First-principles data

B1 zirconium carbide, +2.25% biaxial strain in the (001) plane, other dimensions held; PBEsol+SOC; electronic DOS in a window of about ±0.2 eV centered on the Fermi energy: 0.153 states/eV per atom; average v<sub>F</sub>: 5.348 10⁵ m/s
hcp Li (space group P63/mmc); DFT (PBE); electronic DOS in a window of about ±0.2 eV centered on the Fermi energy: 0.487 states/eV per atom; average v<sub>F</sub>: 7.744 10⁵ m/s; unscreened plasma energy averaged over polarisation directions: 6.580 eV; unscreened plasma energy in the basal plane: 6.590 eV; Drude plasma energy ħω_p along the c axis: 6.559 eV; orientation-averaged ρλ product: 9.554 10⁻¹⁶ Ω m² [experiment: Li (Im-3m): plasma energy 6.4 eV (Drude fit to optical data), plasma energy 6.4 eV (by fitting optical data)]
SrSn<sub>2</sub>Sb<sub>2</sub> (space group No. 164), on the lattice of SrZn2Sb2; r2SCAN meta-GGA; electronic DOS in a window of about ±0.2 eV centered on the Fermi energy: 0.336 states/eV per atom
Ti<sub>2</sub>AlC MAX phase (space group No. 194), +2% biaxial strain in the (0001) plane; r2SCAN meta-GGA; electronic DOS in a window of about ±0.2 eV centered on the Fermi energy: 0.318 states/eV per atom; ΔE vs. the undeformed cell: 12.01 meV atom⁻¹; average in-plane normal stress (+ tensile, − compressive): 6.740 GPa
nickeline (NiAs) (space group P63/mmc); DFT (PBE); electronic DOS in a window of about ±0.2 eV centered on the Fermi energy: 0.581 states/eV per atom; average v<sub>F</sub>: 5.667 10⁵ m/s
Nb<sub>2</sub>AlC MAX phase; DFT (PBE); electronic DOS in a window of about ±0.2 eV centered on the Fermi energy: 0.394 states/eV per atom
L12 ZrIr3 (space group Pm-3m); DFT (PBEsol); electronic DOS in a window of about ±0.2 eV centered on the Fermi energy: 0.690 states/eV per atom; average v<sub>F</sub>: 5.189 10⁵ m/s; modulus of rigidity (Hill average): 167.7 GPa; E<sub>VRH</sub>: 424.0 GPa; c<sub>11</sub>: 448.1 GPa; c<sub>12</sub>: 225.8 GPa
CaPd2As2 (space group I4/mmm); DFT (PBE); electronic DOS in a window of about ±0.2 eV centered on the Fermi energy: 0.380 states/eV per atom
RhCuAl<sub>2</sub> (space group No. 225); r2SCAN meta-GGA; electronic DOS in a window of about ±0.2 eV centered on the Fermi energy: 0.334 states/eV per atom; average v<sub>F</sub>: 8.881 10⁵ m/s
molybdenum; r2SCAN meta-GGA; electronic DOS in a window of about ±0.2 eV centered on the Fermi energy: 0.551 states/eV per atom; average v<sub>F</sub>: 8.593 10⁵ m/s; unscreened plasma energy averaged over polarisation directions: 8.718 eV; orientation-averaged ρλ product: 6.144 10⁻¹⁶ Ω m² [experiment: plasma energy 7.2 eV (295 K, Drude fit); Mo (Im-3m): product of resistivity and mean free path 6.2 10⁻¹⁶ Ω m² (film, 295 K, by Fuchs' model, Fuchs-Sondheimer fit of resistivity against thickness)]
ordered Hf<sub>0.5</sub>Ti<sub>0.5</sub>N (space group No. 123), on the lattice of HfZrN2; AM05; electronic DOS in a window of about ±0.2 eV centered on the Fermi energy: 0.463 states/eV per atom; average v<sub>F</sub>: 6.673 10⁵ m/s
L10 FePd (space group P4/mmm), (110) surface, 9.4 Å film; r2SCAN meta-GGA; electronic DOS in a window of about ±0.2 eV centered on the Fermi energy: 0.678 states/eV per atom; spin polarization ratio near the Fermi energy: -67.30 %; largest local magnetic moment (spin contribution): 3.338 μ_B
α-gallium, +1.8% shear strain between [010] and [001]; DFT (PBEsol); electronic DOS in a window of about ±0.2 eV centered on the Fermi energy: 0.217 states/eV per atom; average v<sub>F</sub>: 7.817 10⁵ m/s; unscreened plasma energy averaged over polarisation directions: 6.175 eV; orientation-averaged ρλ product: 15.98 10⁻¹⁶ Ω m²; ΔE vs. the undeformed cell: 0.806 meV atom⁻¹; tangential stress: 0.725 GPa
CdCNi<sub>3</sub> (space group No. 221), on the lattice of MgCNi3; DFT (PBEsol); electronic DOS in a window of about ±0.2 eV centered on the Fermi energy: 0.799 states/eV per atom; largest local magnetic moment (spin contribution): 0.000 μ_B; unscreened plasma energy averaged over polarisation directions: 3.509 eV; orientation-averaged ρλ product: 11.48 10⁻¹⁶ Ω m²
Fe<sub>5</sub>Co (space group No. 65), (010) facet, 6.0 Å film; DFT (PBE); electronic DOS in a window of about ±0.2 eV centered on the Fermi energy: 0.987 states/eV per atom; spin polarization ratio near the Fermi energy: -50.60 %; largest local magnetic moment (spin contribution): 2.724 μ_B
CaF2-type platinum dialuminide; rev-vdW-DF2; electronic DOS in a window of about ±0.2 eV centered on the Fermi energy: 0.395 states/eV per atom; average v<sub>F</sub>: 9.884 10⁵ m/s; unscreened plasma energy averaged over polarisation directions: 7.925 eV; orientation-averaged ρλ product: 8.286 10⁻¹⁶ Ω m²